DFT-PBEsol run on tetragonal Co4GeSi in P4/mmm, tetragonal finished: lowest zone-center optical phonon frequency (negative if imaginary) = 107.1 cm^-1
DFT-r2SCAN run on trigonal TiVP2 in P-3m1, trigonal finished: electric field gradient Vzz at Ti = -4.15 ×10²¹ V/m², Ti-site field-gradient asymmetry parameter = 0.08, Ti NQCC (absolute value) = 24.8 MHz, highest zero-field quadrupole resonance frequency of the Ti nuclei = 5.30 MHz, electric field gradient Vzz at V = -3.05 ×10²¹ V/m², V-site field-gradient asymmetry parameter = 0.25
DFT-HSE06 run on monoclinic RbAg2PS2Se2 in C2, monoclinic finished: computed largest gap near EF = 1.884 eV, computed E_gap (HOMO-LUMO) = 1.884 eV
r²SCAN+U run on BaCrAsO6 in P312, at 300 K finished: median free path ℓ of the phonons that carry heat = 19 nm, thermal-conductivity-weighted median phonon group velocity = 2.9 km s⁻¹, median phonon scattering time for heat-carrying modes = 8.0 ps
r²SCAN+rVV10 with HSE06 band edges run on rhombohedral Sc3In3ZrSe8 in R-3m, rhombohedral, In(Sc), in the growth that favours it most finished: defect formation energy ΔHD,q (q = 0, EF = EV) = 0.68 eV, defect formation energy ΔHD,q (q = -1, EF = EV) = 0.68 eV, defect formation energy ΔHD,q (q = -2, EF = EV) = 0.88 eV
r²SCAN+rVV10 run on Fm-3m LaBi(100) on Pnma SrGd2O4(001) finished: shortest nearest-neighbor distance across the interface = 2.39 Å, dipole potential step across the interface = 0.968 eV
PBEsol+DMFT run on rhombohedral Mn3WO6 in R-3, rhombohedral (remark: not the ground state) finished: computed band gap Eg = 2.77 eV
r²SCAN+U run on trigonal NiPdV2O8 in P-3m1, trigonal, at 600 K finished: lattice thermal conductivity κL of an individual 100 nm crystallite along the a axis = 4.1 W/m-K, intragranular κ_lat along the b axis (grain size 100 nm) = 4.1 W/m-K, intragranular κ_lat along the c axis (grain size 100 nm) = 4.0 W/m-K
r²SCAN+rVV10 run on Fr2NaYbI6 in Fm-3m finished: density of states at the Fermi level with spin-orbit coupling = 0.61 per eV per atom
DFT-PBEsol run on orthorhombic LaSnBi in Cmcm, orthorhombic finished: G-modulus = 34 GPa, Young's modulus = 85 GPa
optPBE-vdW run on monoclinic HPbOI in C2/m, monoclinic finished: formation enthalpy = -1.13 eV/atom
r²SCAN with HSE06 band edges run on 4H-carborundum, Ta(C), site 2a at 0 0 0.19 finished: E(+1/0) - E_VBM = 2.36 eV, donor ionization energy (+1/0) = 0.78 eV
DFT-r2SCAN run on cubic Li2PtAl in F-43m, cubic finished: NN Li–Al separation = 2.60 Å, Li–Li nearest-neighbor distance = 2.60 Å, NN Li–Pt separation = 2.60 Å
r²SCAN+rVV10 run on R-3c Al2O3 (01-12) on a P-31m SrSb2O6 (11-20) substrate, fit 2 finished: ideal work of separation (W_sep) = 1.57 J m-2, shortest nearest-neighbor distance across the interface = 1.80 Å, dipole potential step across the interface = -0.355 eV
DFT-HSE06 run on cubic Rb2O (dirubidium oxide) in Fm-3m, cubic, on the lattice of K2O finished: B0 = 55 GPa
r²SCAN with HSE06 band edges run on delafossite AgInO2 in R-3m, interstitial In (remark: further charges may be stable) finished: luminescence band width at 300 K for capture of an electron by the defect with charge +2 = 0.28 eV
DFT-r2SCAN run on cubic Pt3Sb2S2 in I213, cubic finished: lightness (L*) = 76, a* coordinate in CIELAB color space = 0.00, CIELAB b* = 8, chroma C* = 8
DFT-r2SCAN run on Co3Pd2Si5 in C2/m finished: D_calc = 6.988 g/cc, average nearest-neighbor distance = 2.305 Å, length of lattice vector a = 11.71 Å, b-axis length = 3.612 Å, unit cell dimension c = 6.039 Å, conventional unit cell angle β = 99.46 °
DFT-r2SCAN run on monoclinic Ti4C2O in C2/m, monoclinic finished: G-modulus = 120 GPa, Young's modulus = 299 GPa, ν = 0.24, D_calc = 4.85 g/cc, bulk modulus = 191 GPa, universal anisotropy index (5G_V/GR + KV/KR − 6) = 0.68
LAK run on rhombohedral Cs4Al4Si19 in R3c, rhombohedral finished: computed band gap Eg = 1.27 eV
DFT-r2SCAN run on tetragonal ZrAuCd2 in P4/mmm, tetragonal, on the lattice of ZrAuIn2 finished: DOS near EF (about ±0.2 eV) = 0.914 states/eV per atom, mean magnitude of the group velocity on the Fermi surface = 4.223 10⁵ m/s
r²SCAN+U+rVV10 with independent particles and HSE06's gap, where absorption reaches 1 per μm run on tetragonal Sr2CuO2Br2 in I4/mmm, tetragonal, on the r2SCAN+U+rVV10 structure (remark: by direct transitions alone, 0.66 eV above the indirect gap) finished: computed optical bandgap = 3.34 eV
DFT-r2SCAN run on monoclinic Cu2In2SeS3 in C2, monoclinic finished: occupation n_3d per Cu atom = 9.8, occupied Cu 3d band center relative to the valence band maximum = -1.75 eV, occupation n_5s per In atom = 1.0, occupied In 5s band center relative to the valence band maximum = -7.01 eV, occupation n_5p per In atom = 1.5, occupation n_4p per Se atom = 4.7
r²SCAN + spin-orbit coupling run on orthorhombic YAsS in Pnma, orthorhombic, electrons (remark: The undoped crystal's own electrons and holes change the coefficient by 10 μV/K or more up to 10¹⁹ per cm³ at 300 K, up to 10²⁰ at 600 K and up to 10²⁰ at 900 K, and the second set's often at heavier doping and lower temperature too. Those values hang on the gap, and on giving electrons and holes the same relaxation time. r2SCAN usually makes a gap too narrow) finished: Seebeck coefficient at 600 K and a carrier concentration of 1e+18 cm⁻³ = -74 uV/K, Seebeck coefficient at 600 K and a carrier concentration of 1e+19 cm⁻³ = -119 uV/K, Seebeck coefficient at 600 K and a carrier concentration of 1e+20 cm⁻³ = -159 uV/K, Seebeck coefficient at 600 K and a carrier concentration of 1e+21 cm⁻³ = -45 uV/K
DFT-PBEsol run on monoclinic Zr2V2CN in P2/m, monoclinic finished: D_calc = 6.479 g/cc, average nearest-neighbor distance = 2.061 Å, length of lattice vector a = 4.983 Å, b-axis length = 3.093 Å, unit cell dimension c = 5.308 Å, conventional unit cell angle β = 103.5 °
PBEsol+U run on Rh2O3(II)-type iron sesquioxide (remark: without LO-TO splitting) finished: highest Γ-point phonon frequency = 635 cm^-1 [experimental value: Fe2O3 (corundum-type alpha, R-3c): highest zone-centre phonon 610 cm⁻¹ (powder, Raman spectroscopy)]
r²SCAN+U run on orthorhombic LiTiO2 in Fddd, orthorhombic finished: pressure derivative of the band gap = -49.5 meV/GPa, computed derivative of the band gap with respect to ln V = 6.04 eV, computed volume deformation potential of the minimum direct band gap = 6.04 eV, fractional change in magnetic moment per fractional change in volume = 0.81, bulk modulus = 122 GPa
DFT-r2SCAN run on tetragonal strontium hafnium oxide in I4/mcm, tetragonal, -1.5% biaxial strain in the (110) plane finished: total energy per atom referenced to zero strain = 7.975 meV per atom, mean biaxial stress (tension positive) = -6.392 GPa
DFT-r2SCAN run on LaNi2Al2 in P4/nmm finished: unscreened free-carrier plasma energy ħω_p = 4.04 eV, lowest bare plasma energy over all polarisations = 2.58 eV, ħω of the lowest plasmon = 13.55 eV, LSPR quality factor −ε′/ε″ (λ = 633 nm) = 0.43, solar-weighted absorptance of an optically thick sample = 37 %, visible light transmittance of a 10 nm film = 30 %
DFT-r2SCAN run on tetragonal BiPtScO6 in P42nm, tetragonal, at 600 K finished: cubic anharmonicity of the forces at classical thermal amplitudes as a percentage of the harmonic term = 19, percent of heat-carrying phonon scattering due to four-phonon processes = 12, percentage of lattice thermal conductivity from wave-like tunnelling = 7
DFT-r2SCAN run on Ni9GaAl2 in P4/mmm finished: stiffness matrix element C11 = 274 GPa, stiffness matrix element C12 = 167 GPa, stiffness matrix element C13 = 167 GPa, stiffness matrix element C33 = 274 GPa, stiffness matrix element C44 = 147 GPa, stiffness matrix element C66 = 147 GPa
DFT-HSE06 run on triclinic Sr4PtZr3O12 in P-1, triclinic finished: computed band gap Eg = 3.41 eV